Calculated properties

- ZrPdAg (space group P4/nmm, #129): HSE mean atomic volume 18.3 Å3/atom
- Hf2N2Te (space group Immm): WC mean atomic volume 18.8 Å3/atom
- In2Ga2Al3As7 (space group R3m, #160): r2SCANh mean atomic volume 24.2 Å3/atom
- CSi7 (space group Pmm2, #25): GGA-PBEsol mean atomic volume 17.1 Å3/atom
- PtNiCuAl3 (space group P4mm, #99): MACE-MPA-0 (machine-learned potential) mean atomic volume 13.2 Å3/atom
- Ce(AsO4)F (space group Pnma, #62): r²SCAN mean atomic volume 14.7 Å3/atom; vs experiment: volume = 14.33 Å³/atom (120 K, diffraction)
- CaSb (space group P63/mmc, #194): r2SCAN+rVV10 mean atomic volume 32.0 Å3/atom
- CsHf2N3 (space group R3m, #160): r²SCAN mean atomic volume 15.4 Å3/atom
- TbHo3S6 (space group P21/m, #11): r²SCAN mean atomic volume 22.9 Å3/atom
- CuLaPd (space group P-62m, #189): GGA-PBEsol mean atomic volume 20.1 Å3/atom
- L10 FeNi, -1.2% axial strain in the [001] direction: r2SCAN-L mean atomic volume 11.1 Å3/atom; vs experiment: unstrained FeNi (P4/mmm): volume = 11.49 Å³/atom (diffraction)
- Gd3In5O12 (space group R-3, #148): r²SCAN mean atomic volume 14.1 Å3/atom